crystal & space group & case & theory & remark & result & lab value \\
\hline
CdB4O7 & Pmn21 & - & r2SCAN & - & mean atomic volume 8.1 Å3/atom & CdB4O7 (Pbca): volume = 10.55 Å³/atom (diffraction) \\
F1 Sb1 Se1 & P3m1 & - & r2SCAN+rVV10 & - & closest Sb–F contact distance 2.41 Å; closest Sb–Se contact distance 2.76 Å & - \\
Sc6InGa & P4/mmm & - & r2SCAN & - & real permittivity ε′ at 633 nm -6.7; imaginary dielectric function ε$_{2}$(633 nm) 17 & - \\
O2 Zr1 & P4$_{2}$/nmc & -2% uniaxial deformation along [001] & PET-MAD-S 1.6+D3(BJ) (machine-learned potential) & - & E$_{strain}$ 4.285 meV atom⁻¹; tension-positive uniaxial stress -6.332 GPa & - \\
TlCr(SO4)2 & C2/m & - & r2SCAN+U & - & formation energy relative to the convex hull 0.0 meV atom⁻¹; ρ$_{calc}$ 4.38 g/cm3; heat of formation with spin-orbit effects included -1.710 eV/atom & - \\
K1 Ni1 O4 P1 & Pna2$_{1}$ & - & r2SCAN+U & - & valence-band separation E$_{v1}$ − E$_{v2}$ within the VBM spin channel 0.00 eV & - \\
Zn4TeSe3 & P-43m & - & r2SCAN & - & (∂E$_{g}$/∂T)_V at room temperature -0.32 meV/K; electron-phonon zero-point renormalization of the band gap (fixed lattice) -54 meV; constant-volume vibrational band-gap renormalisation at room temperature -125 meV & - \\
amorphous Al0.8Er0.2O1.5 on monolayer WSe2 & - & - & dielectric-dependent PBE0 & a learned potential made the glass; this method failed its lab check; 4f levels left out & computed band gap of the dielectric 6.829 eV & - \\
corundum-type Ti$_{2}$O$_{3}$ & R-3c & substitutional H on the O site, with 16.7% hydrogen & PBEsol+DMFT & - & largest lasting magnetic moment of any d shell in the paramagnetic regime 0.215 μB; largest instantaneous d-electron local moment 1.418 μB & - \\
Ba1 Ga2 Hg1 Zn1 & Imm2 & - & r2SCAN & - & bulk modulus 50 GPa & - \\
La2 Ni1 O6 Sn1 & P4/mmm & under an applied pressure of 3 GPa & r2SCAN & - & max. atomic spin moment m$_{s}$ 1.671 μB & - \\
Ge1 In2 N4 Zn1 & I-42m & hole-type charge carriers & r2SCAN + spin-orbit coupling & The undoped crystal's own electrons and holes change the coefficient by 10 μV/K or more up to 10¹⁹ per cm³ at 900 K, and the second set's often at heavier doping and lower temperature too. Those values hang on the gap, and on giving electrons and holes the same relaxation time. r2SCAN usually makes a gap too narrow. HSE06 gives these bands a gap of 1.54 eV & S (900 K, doping 1e+18 cm⁻³) 17 μV K⁻¹; S (900 K, doping 1e+19 cm⁻³) 584 μV K⁻¹; S (900 K, doping 1e+20 cm⁻³) 412 μV K⁻¹; S (900 K, doping 1e+21 cm⁻³) 223 μV K⁻¹ & - \\
La2 Na3 Se6 Y1 & C2/m & - & r2SCAN+rVV10 & - & V$_{zz}$ at the La nucleus 3.17 ×10²¹ V/m²; EFG asymmetry parameter η at the La site 0.34; modulus of the lanthanum nuclear quadrupole coupling e²Qq/h 15.8 MHz; maximum lanthanum nuclear quadrupole resonance (NQR) frequency 3.34 MHz; V$_{zz}$ at the Y nucleus 1.54 ×10²¹ V/m²; EFG asymmetry parameter η at the Y site 0.19 & - \\
Co1 Ni3 Te8 & R-3 & - & vdW-DF-cx & - & computed band-gap energy 0.00 eV & - \\
Hg4TeSeS2 & I-42m & - & r2SCAN+rVV10 & - & Hg-5d N(E$_{F}$) per eV per Hg atom 0.001; Te-5s N(E$_{F}$) per eV per Te atom 0.00; Te-5p N(E$_{F}$) per eV per Te atom 0.014; Se-4p N(E$_{F}$) per eV per Se atom 0.013; S-3p N(E$_{F}$) per eV per S atom 0.008 & - \\
Se1 Si1 Ti1 & P4/nmm & - & r2SCAN & - & mean atomic volume 17.5 Å3/atom & - \\